Crystal & Space group & Case & Method & Remark & Result & observed \\
\hline
tetragonal BeCN$_2$ & I-42d & Cu on the Be site (CuBe) & r2SCAN with HSE06 band edges & - & 0–0 transition energy for electron capture starting from charge state 0 3.52 eV; relaxation energy E$_{rel}$ (electron capture, initial charge 0) 0.49 eV; average phonon energy ⟨ħω⟩ for electron trapping at a defect of charge 0 118 meV; classical energy barrier to non-radiative electron capture by the defect in charge state 0 4.64 eV; E$_{em}$ (radiative e⁻ capture, initial charge 0) 3.03 eV; FWHM at 300 K of the luminescence from electron capture by a centre of charge 0 0.57 eV & - \\
triclinic Mg$_7$H$_4$P$_6$O$_{24}$ & P-1 & - & r2SCAN meta-GGA & - & Bader partial charge averaged over Mg sites 1.78 e; Bader partial charge averaged over H sites 0.66 e; Bader partial charge averaged over P sites 3.89 e; Bader partial charge averaged over O sites -1.60 e & - \\
orthorhombic Ti$_6$NiN$_4$ & Cmcm & - & r2SCAN meta-GGA & - & Bader partial charge averaged over Ni sites -1.91 e; Bader partial charge averaged over Ti sites 1.55 e; Bader partial charge averaged over N sites -1.86 e & - \\
K2AuP & Cmcm & Mn on Au's site, in the growth that favours it most & r2SCAN+rVV10 with HSE06 band edges & - & ΔE$_f$(q = -1) with the Fermi energy at the VBM 2.73 eV & - \\
monoclinic OsBi$_8$Sb$_3$S$_{16}$Br$_4$ & C2/m & - & r2SCAN+rVV10 & - & atomic volume 23.9 A^3/atom & - \\
monoclinic NpRbCs$_2$Br$_6$ & P2$_1$/c & - & r2SCAN+rVV10 & - & atomic volume 41.6 A^3/atom & - \\
trigonal MnVAs$_2$ & P-3m1 & - & r2SCAN meta-GGA & - & stiffness coefficient c$_{11}$ 139 GPa; stiffness coefficient c$_{12}$ 65.2 GPa; stiffness coefficient c$_{13}$ 58.7 GPa; stiffness coefficient c$_{33}$ 166 GPa; stiffness coefficient c$_{44}$ 93.8 GPa; stiffness coefficient c$_{14}$ -2.9 GPa & - \\
LiInO2 & R-3m & - & optPBE-vdW & doubtful: the cell is unstable against strain in DFT & elastic stiffness constant C$_{11}$ 169.9 GPa; elastic stiffness constant C$_{12}$ 63.02 GPa; elastic stiffness constant C$_{13}$ 49.46 GPa; elastic stiffness constant C$_{33}$ 243.9 GPa; elastic stiffness constant C$_{44}$ -11.88 GPa & - \\
tetragonal Ir$_2$VTa & P4/mmm & - & r2SCAN meta-GGA & - & maximum spin moment within an atomic sphere 1.39 μ_B & - \\
monoclinic La$_5$Te$_7$ & C2/m & - & r2SCAN meta-GGA & - & shear modulus of elasticity 20 GPa; elastic modulus (E) 52 GPa & - \\
MoP & P-6m2 & +1.5% biaxial strain in the (0001) plane, other dimensions held & HSE06 hybrid DFT & - & theoretical E$_g$ 0.00 eV & unstrained MoP (P-6m2): band gap 0 eV (a metal, no gap) \\
Mg2Sn3O8 & P63mc & - & r2SCAN meta-GGA & - & peak center of the strongest Raman line 641 cm-1; area fraction of the most intense Raman line in per cent 46; Raman efficiency (strongest line) 90 ×10⁻⁹ per cm per sr; Raman efficiency (total) 200 ×10⁻⁹ per cm per sr; ⟨ε$_∞$⟩ 3.51 & - \\